{"formula": "Rb2MnTe2", "sg": "Ibam", "xc": "r2SCAN+rVV10", "rms displacement of Rb along the a axis at 298 K [Å]": 0.175, "root-mean-square displacement of rubidium atoms along b at 298 K [Å]": 0.172, "rms displacement of Rb along c at 298 K [Å]": 0.160, "rms displacement of Mn along the a axis at 298 K [Å]": 0.142, "root-mean-square displacement of manganese atoms along b at 298 K [Å]": 0.144, "rms displacement of Mn along c at 298 K [Å]": 0.136}
{"formula": "Sc2CoAs", "sg": "Amm2", "xc": "r²SCAN", "4p orbital population per As atom (occupied states)": 4.1, "centroid of the occupied As 4p PDOS (E_F = 0) [eV]": -3.51}
{"formula": "4H-carborundum", "xc": "r²SCAN", "lattice parameter along the a axis [Å]": 3.077, "lattice constant c [Å]": 10.07, "measured": "a = 3.073, c = 10.053 Å (4H, 300 K, X-ray diffraction)"}
{"formula": "RbLiZn2O3", "sg": "P42/mnm", "xc": "r²SCAN", "volume per atom [Å^3/atom]": 13, "measured": "volume 13.08 Å³/atom (diffraction)"}
{"formula": "Mg4SnSe6", "sg": "Cc", "case": "vanadium dopant on a Sn site", "xc": "r2SCAN+rVV10 with HSE06 band edges", "N_unpaired (q = +1)": 0.00, "N_unpaired (q = 0)": 1, "N_unpaired (q = -1)": 2}
{"formula": "Cu2ZrTe2Se", "sg": "C2/m", "case": "n-type carriers", "xc": "r2SCAN + SOC", "remark": "The undoped crystal's own electrons and holes change the coefficient by 10 μV/K or more up to 10¹⁸ per cm³ at 300 K, up to 10¹⁹ at 600 K and up to 10²⁰ at 900 K, and the second set's often at heavier doping and lower temperature too. Those values, of which some even have their sign reversed, hang on the gap, and on giving electrons and holes the same relaxation time. r2SCAN usually makes a gap too narrow. HSE06 gives these bands a gap of 0.60 eV", "thermopower at 900 K for a doping level of 1e+18 cm⁻³ [uV/K]": 53, "thermopower at 900 K for a doping level of 1e+20 cm⁻³ [uV/K]": -200, "thermopower at 900 K for a doping level of 1e+21 cm⁻³ [uV/K]": -79}
{"formula": "La3ScTi5Ga6", "sg": "F222", "xc": "GGA-PBEsol", "net magnetic moment μ [μB/atom]": 0.3}
{"formula": "BaSiAt", "sg": "I-4", "xc": "r²SCAN", "ΔH_f [eV/atom]": -1.1}
{"formula": "RbCuSb2Cl8", "sg": "P-1", "xc": "r2SCAN+rVV10", "Cu NQCC (absolute value) [MHz]": 46.4, "position of the highest-frequency peak in the copper NQR spectrum [MHz]": 23.6, "principal component of the electric field gradient at the antimony site [×10²¹ V/m²]": -20.4, "EFG asymmetry parameter η at the Sb site": 0.38, "Sb NQCC (absolute value) [MHz]": 268, "position of the highest-frequency peak in the antimony NQR spectrum [MHz]": 78.3}
{"formula": "matlockite-type strontium fluoride chloride", "case": "holes", "xc": "r2SCAN + SOC", "remark": "The holes are so heavy that they may hop rather than move in bands, which the calculation assumes", "thermopower at 600 K for a doping level of 1e+18 cm⁻³ [uV/K]": 843, "thermopower at 600 K for a doping level of 1e+19 cm⁻³ [uV/K]": 644, "thermopower at 600 K for a doping level of 1e+20 cm⁻³ [uV/K]": 447, "thermopower at 600 K for a doping level of 1e+21 cm⁻³ [uV/K]": 256}
{"formula": "Nb3B4", "sg": "Immm", "case": "+3% shear strain between [010] and [001]", "xc": "GGA-PBEsol", "density of states within about 0.2 eV of the Fermi energy [states/eV per atom]": 0.295, "strain energy per atom [meV/atom]": 7.015, "τ [GPa]": 7.265}
{"formula": "Sr2Pd4Sb3", "sg": "Cmce", "xc": "r²SCAN", "bare conduction-electron plasma energy E_p [eV]": 3.12, "lowest principal unscreened plasma frequency [eV]": 3.03, "lowest-energy plasmon [eV]": 12.77, "LSPR quality factor −ε′/ε″ (λ = 633 nm)": 0.24, "percentage of solar radiation absorbed by an opaque slab [%]": 45, "light transmittance τ_v of a 10 nm layer [%]": 43}
{"formula": "Sr5In4Ga", "sg": "P4/mmm", "xc": "r²SCAN", "ρλ product along the least favorable axis [×10⁻¹⁶ Ω m²]": 17.2}
{"formula": "KNaHfF6", "sg": "P-31c", "xc": "r²SCAN", "mean net atomic charge of K from Bader analysis [e]": 0.92, "mean net atomic charge of Na from Bader analysis [e]": 0.91, "mean net atomic charge of Hf from Bader analysis [e]": 2.89, "mean net atomic charge of F from Bader analysis [e]": -0.79}
{"formula": "HfSe2 (hafnium(IV) selenide)", "sg": "Pca21", "xc": "HSE", "remark": "without LO-TO splitting", "maximum zone-center phonon frequency (no LO-TO splitting) [1/cm]": 235}
{"formula": "gamma-elemental boron", "case": "B self-interstitial", "xc": "r2SCAN with HSE06 band edges", "remark": "further charges may be stable", "zero-phonon line energy E_ZPL for capture of an electron by the defect with charge +2 [eV]": 1.73, "relaxation energy E_rel (electron capture, initial charge +2) [eV]": 0.45, "emission peak energy for radiative electron capture in charge state +2 [eV]": 1.28}
{"formula": "Zr6FeTe2", "sg": "P-62m", "case": "(21-30) surface, ending in half a plane of Zr over Zr, Te, 2 Zr and Fe", "xc": "r²SCAN", "vacuum work function [eV]": 3.3}
{"formula": "MgFe3Cr2V(PO4)6", "sg": "P1", "xc": "r2SCAN+U shifted to the HSE06 gap", "theoretical energy difference ΔE (absorption onset minus band gap) [eV]": 0.07, "E_onset (direct absorption, α = 10/μm) [eV]": 1.78, "coefficient of direct absorption for 589 nm light [per μm]": 0.31, "ideal solar cell efficiency for a 0.5 μm thick absorber with direct absorption only [%]": 22.7}
{"formula": "SrAlGeF", "sg": "P4/nmm", "case": "holes", "xc": "r2SCAN + SOC", "remark": "The undoped crystal's own electrons and holes change the coefficient by 10 μV/K or more up to 10²⁰ per cm³ at 300 K, up to 10²⁰ at 600 K and up to 10²¹ at 900 K, and the second set's often at heavier doping and lower temperature too. Those values hang on the overlap, and on giving electrons and holes the same relaxation time. r2SCAN can close a real gap. HSE06 gives these bands no gap", "maximum power factor divided by relaxation time at 900 K with a Seebeck coefficient magnitude of at least 100 μV/K [×10¹⁰ W/(m K² s)]": 53}
{"formula": "Nb5Al2Sb", "sg": "I4/mcm", "xc": "r²SCAN", "400–700 nm absorption cross section per volume of a sphere in water in the small-particle limit [μm²/μm³]": 13, "700–1350 nm absorption cross section per volume of a sphere in water in the small-particle limit [μm²/μm³]": 5.0}
{"formula": "Cu2GaBS4", "sg": "I-42m", "xc": "MACE-MPA-0 (machine-learned potential)", "lowest Γ-point phonon frequency excluding acoustic modes (imaginary reported as negative) [1/cm]": 87.06}
{"formula": "Hf3ZrSi2", "sg": "Fmm2", "xc": "r²SCAN", "stiffness matrix element C11 [GPa]": 280, "stiffness matrix element C12 [GPa]": 78.2, "stiffness matrix element C13 [GPa]": 78.0, "stiffness matrix element C22 [GPa]": 274, "stiffness matrix element C23 [GPa]": 81.9, "stiffness matrix element C33 [GPa]": 264}
{"formula": "amorphous Al2O3", "case": "Si on O's site, mean over sites", "xc": "HSE", "remark": "this method missed its lab check; a learned potential made the glass", "vertical trap level above the valence band edge for q = +1 → +2 [eV]": 1.51, "E_CBM − ε_vert(+1→+2) [eV]": 3.95, "vertical trap level above the valence band edge for q = +1 → 0 [eV]": 4.98, "E_CBM − ε_vert(+1→0) [eV]": 0.48, "vertical trap level above the valence band edge for q = 0 → +1 [eV]": 1.93, "E_CBM − ε_vert(0→+1) [eV]": 3.53}
{"formula": "LaZn", "sg": "Cmcm", "xc": "r²SCAN", "plasma frequency ω_p [eV]": 3.45, "v_F,rms [×10⁵ m/s]": 3.65, "ρ_0 × λ [×10⁻¹⁶ Ω m²]": 16.0, "minimum plasma frequency [eV]": 2.57, "maximum Drude plasma frequency [eV]": 4.14, "resistivity × MFP along the best axis [×10⁻¹⁶ Ω m²]": 11.4}
{"formula": "Cs2Mg2Te3", "sg": "C2/m", "xc": "r2SCAN+rVV10", "principal component of the electric field gradient at the cesium site [×10²¹ V/m²]": 7.36, "EFG asymmetry parameter η at the Cs site": 0.67, "Cs NQCC (absolute value) [MHz]": 0.611, "position of the highest-frequency peak in the cesium NQR spectrum [MHz]": 0.125, "principal component of the electric field gradient at the magnesium site [×10²¹ V/m²]": -0.50, "EFG asymmetry parameter η at the Mg site": 0.74}
{"formula": "Cr2Ni9Ge", "sg": "P4/mmm", "xc": "r²SCAN", "stiffness matrix element C11 [GPa]": 276, "stiffness matrix element C12 [GPa]": 153, "stiffness matrix element C13 [GPa]": 167, "stiffness matrix element C33 [GPa]": 262, "stiffness matrix element C44 [GPa]": 138, "stiffness matrix element C66 [GPa]": 139}
{"formula": "La4Zr3O12", "sg": "P1", "case": "Hf dopant on a La site, site 1a at 0.56 0.09 0.26", "xc": "r2SCAN with HSE06 band edges", "ZPL energy for hole capture by the 0 charge state [eV]": 4.58, "relaxation energy E_rel (hole capture, initial charge 0) [eV]": 0.93, "⟨ħω⟩ (h⁺ capture, initial q = 0) [meV]": 49, "lower limit of the Huang-Rhys parameter for hole capture at q = 0": 19.2, "classical nonradiative hole-trapping barrier (defect charge 0 before capture) [eV]": 3.55, "emission peak energy for radiative hole capture in charge state 0 [eV]": 3.64}
{"formula": "CaLa2Sb2", "sg": "P4/mbm", "xc": "r2SCAN+rVV10", "net magnetic moment μ [μB/atom]": 0.0}
{"formula": "C8H8CdN4S2", "sg": "C2/c", "xc": "r2SCAN+rVV10", "Pugh's ratio B/G": 2.83, "longitudinal sound velocity [km s⁻¹]": 3.68, "speed of sound (transverse waves) [km s⁻¹]": 1.80, "v_m [km s⁻¹]": 2.02, "Θ_D [K]": 265, "amorphous limit of the lattice thermal conductivity [W/m-K]": 0.78}
{"formula": "HfO2(001) (P42/nmc) grown on BiInO3(110) (Pna21)", "xc": "r2SCAN+rVV10 with HSE06 band edges", "valence band step from the substrate to the film [eV]": -0.81}
{"formula": "NaClO3", "sg": "P213", "xc": "r²SCAN", "hole Fröhlich coupling constant": 13.6, "mean LO phonon frequency ω_LO [meV]": 39}
{"formula": "P6/mmm FeSn(0001) on P63/m Ca5P3O12F(0001)", "xc": "r2SCAN+rVV10", "closest atomic contact across the interface [Å]": 2.42, "interface dipole potential step ΔV [eV]": 1.43}